Simulation summary

MgGa2O4 (R3m) was studied in r2SCAN, where its ΔE_hull equals 33 meV per atom, its cohesive energy equals 5.04 eV atom⁻¹ and its density ρ equals 5.28 g/cm3. When MgGa2O4 (inverse spinel, Fd-3m) is measured, the density is 5.33 g/cm³. Within r2SCAN, Cu2HgSnS4 (Pmn2_1) is found to have an electronic DOS at the Fermi energy of 0.003 per eV per atom. CdMg3Te4 (Pmm2) was studied in PBEsol, where its bulk elastic modulus equals 37 GPa. A (101) slab of Pd5Ni (P4/mmm) (5.3 Å thick) was studied in PBEsol, where its magnetic moment equals 0.44 μB/atom. Within r2SCAN+U, Mg2WMoO6 (P1) is found to have a ΔE_hull of 59 meV per atom and a density ρ of 6.39 g/cm3. TaNb2W (Fm-3m) was studied in r2SCAN, where its ε_2 at 0.5 eV excluding the intraband (Drude) term equals 36, its ε_2 at 0.75 eV excluding the intraband (Drude) term equals 14, its ε_2 at 1 eV excluding the intraband (Drude) term equals 7.6, its ε_2 at 1.25 eV excluding the intraband (Drude) term equals 8.5, its ε_2 at 1.5 eV excluding the intraband (Drude) term equals 12 and its ε_2 at 2 eV excluding the intraband (Drude) term equals 20. Cu2HgI4 (P-42m) was studied in HSE06, where its calculated min. direct gap equals 1.47 eV, its bandgap calculated with spin–orbit coupling (SOC) equals 1.23 eV and its calculated lowest direct energy gap with spin–orbit effects equals 1.24 eV. Measurements on Cu2HgI4 (I-42m) find a band gap of 1.96 eV (film, optical measurement). CsCuTeS7 (P2_1) was studied in r2SCAN+rVV10, where its volume equals 28.3 A^3/atom.